First-principles data

Within PBEsol+DMFT, Co1 Ni3 (R-3m) is found to have an electronic heat capacity coefficient γ of 70.88 mJ/(mol K²).
TiAlSi (P-62m) (on the lattice of ScAlSi) was studied in PBEsol+DMFT, where its electronic heat capacity coefficient γ equals 7.992 mJ/(mol K²).
Within PBEsol+DMFT, WRu2Zn (Fm-3m) (at 2.5 GPa) is found to have an electronic heat capacity coefficient γ of 1.396 mJ/(mol K²).
Within PBEsol+DMFT, Ba1 Nb1 O3 (P63/mmc) is found to have an electronic heat capacity coefficient γ of 4.125 mJ/(mol K²).
Ti2Co3Ni2Al3 (P4mm) (+3% uniaxial strain along [100]) was studied in PBEsol+DMFT, where its electronic heat capacity coefficient γ equals 24.10 mJ/(mol K²).
Ni1 Pd1 Pt2 Te8 (P-1) was studied in PBEsol+DMFT, where its electronic heat capacity coefficient γ equals 13.75 mJ/(mol K²).
Co3 Ga2 Sr1 (P6/mmm) was studied in PBEsol+DMFT, where its electronic heat capacity coefficient γ equals 71.10 mJ/(mol K²).
Within PBEsol+DMFT, Cr1 Hf8 (I4/mmm) (on the lattice of Nb8Cr) is found to have an electronic heat capacity coefficient γ of 30.663 mJ/(mol K²).
Within PBEsol+DMFT, B1 C1 Co5 Ga1 (Imm2) is found to have an electronic heat capacity coefficient γ of 36.856 mJ/(mol K²).
The (100) surface of CoPdNi (C2/m) (10.6 Å film) was studied in PBEsol+DMFT, where its electronic heat capacity coefficient γ equals 117.72 mJ/(mol K²).
Ir2 Ni1 (Cmmm) was studied in PBEsol+DMFT, where its electronic heat capacity coefficient γ equals 17.856 mJ/(mol K²).
Within PBEsol+DMFT, rutile-type RuO2 is found to have an electronic heat capacity coefficient γ of 14.193 mJ/(mol K²). Experimentally, it has a Sommerfeld coefficient of 5.13 mJ/(mol K²) (from 1.1 to 10 K, from the heat capacity, on a single crystal).
C4 Ta2 V1 W1 (Pmm2) was studied in PBEsol+DMFT, where its electronic heat capacity coefficient γ equals 15.480 mJ/(mol K²).
The (100) surface of MgNiP (P4/nmm) (5.6 Å film) was studied in PBEsol+DMFT, where its electronic heat capacity coefficient γ equals 6.702 mJ/(mol K²).
Within PBEsol+DMFT, Co1 Fe1 Ga1 Ge1 (P4/mmm) (2 + 2 superlattice) is found to have an electronic heat capacity coefficient γ of 9.048 mJ/(mol K²).
Within PBEsol+DMFT, Co6 Ir1 Ni5 (Cmmm) is found to have an electronic heat capacity coefficient γ of 232.3 mJ/(mol K²).
Within PBEsol+DMFT, Ge1 Ni3 Se2 (P63/mmc) (on the lattice of Ni3GeTe2) is found to have an electronic heat capacity coefficient γ of 17.424 mJ/(mol K²).
Within PBEsol+DMFT, Mn1 Si2 V1 Y1 (I-4m2) is found to have an electronic heat capacity coefficient γ of 15.390 mJ/(mol K²).
Within PBEsol+DMFT, La2 Ni3 Sb4 Zn1 (P-4m2) (-0.5% uniaxial strain along [110]) is found to have an electronic heat capacity coefficient γ of 10.65 mJ/(mol K²).
Mn2 Mo1 N1 (R3m) was studied in PBEsol+DMFT, where its electronic heat capacity coefficient γ equals 23.580 mJ/(mol K²).
NiAuSn4 (P4/mmm) was studied in PBEsol+DMFT, where its electronic heat capacity coefficient γ equals 6.162 mJ/(mol K²).
Within PBEsol+DMFT, Ge1 Pd1 (P213) is found to have an electronic heat capacity coefficient γ of 0.902 mJ/(mol K²).
Within PBEsol+DMFT, pyrite-type PdSe2 (-1% uniaxial strain along [010]) is found to have an electronic heat capacity coefficient γ of 4.911 mJ/(mol K²).
Within PBEsol+DMFT, Rh1 Sn2 (Cmce) (+2% uniaxial strain along [100]) is found to have an electronic heat capacity coefficient γ of 2.427 mJ/(mol K²).